When a Ca2MnO8Ta2(001) slab (C2/c) (outermost layer half a plane of O, subsurface half a plane of O, half a plane of O and O, from the bulk band edges) is calculated with hybrid DFT (HSE06), the surface ionisation energy is 6.49 eV.
When Al2MnPu (Cmcm) is calculated with DFT (r2SCAN), the magnetic moment is 0.74 μB per atom.
We ran DFT (LDA) on AgCuSc2Se4 (Cm) and found that its calculated Eg is 0.60 eV.
We ran hybrid DFT (HSE06) on BaMgSe2 (Cmcm) and found that its calculated lowest direct bandgap is 2.96 eV and its calculated electronic band gap Eg with SOC included is 2.72 eV.
When sodium ditungstate (Na2W2O7) (Cmc2_1) is calculated with hybrid DFT (HSE06), the calculated lowest direct bandgap is 3.86 eV and the calculated electronic band gap Eg with SOC included is 3.53 eV.
We ran DFT (r2SCAN) on C3N6Sm2 (C2/m) (remark: without LO-TO splitting) and found that its highest-frequency Γ mode without LO–TO splitting is 2086 cm⁻¹. As measured, it has a highest zone-centre phonon of 2023 cm⁻¹ (infrared).
When Cu17Mg7O24 (Pmm2) is calculated with r²SCAN+U, the saturation magnetisation μ_0M_s is 0.024 T.
When TbZn2 (Imma) is calculated with DFT (r2SCAN), the bulk resistivity times mean free path along the axis where the product is largest is 16.0 ×10⁻¹⁶ Ω m².
We ran DFT (r2SCAN) on the 119Sn Mössbauer parameters of HoMn6Sn6 (P6/mmm) and found that its mean isomer shift δ with respect to CaSnO3 or SnO2 is 1.90 mm/s.
We ran r²SCAN with HSE06 band edges on Al on Zn's site in YZn3N3 (P63/mmc) (site 2c at 1/3 2/3 0.25, in equilibrium with the phases into which the crystal would decompose) and found that its formation energy at the VBM for charge state +1 is -0.53 eV and its formation energy at the VBM for charge state 0 is 1.30 eV.
When Cd2SeS (I-42d) is calculated with hybrid DFT (HSE06), the calculated lowest direct bandgap is 1.79 eV and the calculated electronic band gap Eg with SOC included is 1.73 eV.
We ran r²SCAN+rVV10 on I41/amd Sn(101) on C2/c Y2SiO5(20-1) (remark: this method failed a lab check: work of separation) and found that its ideal work of separation is 0.63 J m-2.